Calculated properties

Within PET-OMAD-S (machine-learned potential), NbVRu3Si2 (R3m) is found to have a volume per atom of 14.3 Å³ per atom.

A neutral missing Sc atom in Sc3C4 (#128) (under Sc-rich conditions, 16i site with fractional coordinates 0.1, 0.71, 0.14) was studied in r²SCAN, where its formation energy before relaxation equals 6.14 eV and its change in net magnetisation equals 0.0 μ_B.

Ag6Pt7 (#166) was studied in r²SCAN, where its unscreened plasma energy of the conduction electrons equals 4.46 eV, its lowest bare plasma energy over all polarisations equals 2.41 eV, its −ε1/ε2 at 633 nm equals 0.48, its absorptance averaged over the solar spectrum in the opaque limit equals 32 %, its visible transmittance T_vis at a film thickness of 10 nm equals 26 % and its bandwidth of hyperbolic dispersion equals 0.00 eV.

V2NbB (#63) was studied in r²SCAN, where its bulk modulus K equals 226 GPa.

Within r²SCAN, AuZr4N2 (#63) (remark: metallic, and in good metals electrons carry most of the heat) is found to have a B/G of 1.97, a longitudinal sound velocity of 5.98 km s⁻¹, a shear wave velocity of 3.29 km s⁻¹, an average sound velocity of 3.67 km s⁻¹, a θ_Debye of 433 K and a minimum lattice thermal conductivity of 1.1 W/(m·K).

Within r²SCAN, SnSbF5 (Cc) is found to have a C46 of 2.0 GPa.

Within r2SCAN+SOC, Cu2ZrS3 (C2/m) (remark: The undoped crystal's own electrons and holes change the coefficient by 10 μV/K or more up to 10¹⁸ per cm³ at 600 K and up to 10¹⁹ at 900 K, and the second set's often at heavier doping and lower temperature too. Those values, of which some even have their sign reversed, hang on the gap, and on giving electrons and holes the same relaxation time. r2SCAN usually makes a gap too narrow) is found to have an intrinsic S(600 K) along the σ_max axis of -232 μV K⁻¹, an intrinsic S(900 K) along the σ_max axis of -192 μV K⁻¹, an intrinsic thermopower along the second most conductive direction at 600 K of -324 μV K⁻¹, an intrinsic thermopower along the second most conductive direction at 900 K of -226 μV K⁻¹ and an undoped Seebeck coefficient along the third-best conducting direction at 600 K of -257 μV K⁻¹.

NH4Ge3O8B (#2) was studied in r²SCAN, where its electron DOS mass mde equals 0.50 m₀, its effective density of states for electrons at T = 300 K equals 8.8e+18 cm⁻³, its energy of the next conduction band above the lowest one equals 1.94 eV, its effective mass (holes) equals 24 m₀, its valence band DOS mass equals 16 m₀ and its NV (300 K) equals 1.6e+21 cm⁻³.

Within r2SCAN+rVV10, amorphous Si36Ge14S50 (remark: a learned potential made the glass; this method failed its lab check; its conductivities tend to be low) is found to have an AF thermal conductivity at 300 K of 0.272 W/(m·K) and a thermal diffusivity a (T = 300 K) of 0.197 mm²/s.

Within HSE, substitutional F on the O site complexed with substitutional Al on the Sc site in C-type Sc2O3 is found to have a net spin moment at charge +1 of 0 μ_B, a net spin moment at charge 0 of 1 μ_B and a net spin moment at charge -1 of 0 μ_B.

NiNb4Ge (#124) was studied in r²SCAN, where its electron occupation of the 4d subshell per niobium atom equals 4.2, its EF-referenced center of mass of the occupied Nb 4d partial DOS equals -2.10 eV, its electron occupation of the 3d subshell per nickel atom equals 8.7, its EF-referenced center of mass of the occupied Ni 3d partial DOS equals -2.84 eV, its electron occupation of the 4s subshell per germanium atom equals 1.2 and its EF-referenced center of mass of the occupied Ge 4s partial DOS equals -9.64 eV.

Within GGA-PBEsol, tetragonal RuSrO3 (#140) (-1% [001] uniaxial strain) is found to have a volume per atom of 11.8 Å³ per atom. When unstrained RuSrO3 (Pnma) is measured, the volume is 12.08 Å³/atom (diffraction).